Simulation summary

AgBaTeCl (P4/nmm) by r²SCAN+rVV10 → volume per atom 28.6 Å³/atom
TaN (P63mc) by r²SCAN+rVV10 → volume per atom 12.9 Å³/atom; vs experiment: TaN (P6/mmm): volume 11.28 Å³/atom (diffraction)
YIrPtGe2 (P4/nmm) by r²SCAN → volume per atom 18.1 Å³/atom
Pu2CeTl3S6 (C2/m) by r²SCAN+rVV10 → volume per atom 27.3 Å³/atom
NiFeCo2Zr2 (C2/m) by SevenNet-0 (machine-learned potential) → volume per atom 14.1 Å³/atom
K4Ac3PuO8 (R-3m) by r²SCAN+U → volume per atom 19.5 Å³/atom
Zn4As2IBr (I-4) by PET-OMAD-S (machine-learned potential) → volume per atom 25.5 Å³/atom
WGeSi (Cmmm) by PBEsol → volume per atom 14.1 Å³/atom
ScAgLa2Se5 (Cmc21) by r²SCAN+rVV10 → volume per atom 24.6 Å³/atom
Pb5CdSeTe5 (P3m1) by PET-OMAD-S (machine-learned potential) → volume per atom 31.4 Å³/atom
Sr6P3N (Ia-3) by r²SCAN → volume per atom 32.4 Å³/atom
Ni4W (Immm) by MACE-MPA-0 (machine-learned potential) → volume per atom 11.9 Å³/atom; vs experiment: Ni4W (I4/m): volume 11.67 Å³/atom (diffraction)
In2Al4Se5S (Cm) by HSE06+D3(BJ) → volume per atom 24.8 Å³/atom
PtSnS2SeTe (Cm) by rVV10 → volume per atom 24.0 Å³/atom
Cu4Pt2Ni (R3m) by PBEsol → volume per atom 12.6 Å³/atom
WSn2O7 (P21) by r²SCAN+rVV10 → volume per atom 12.0 Å³/atom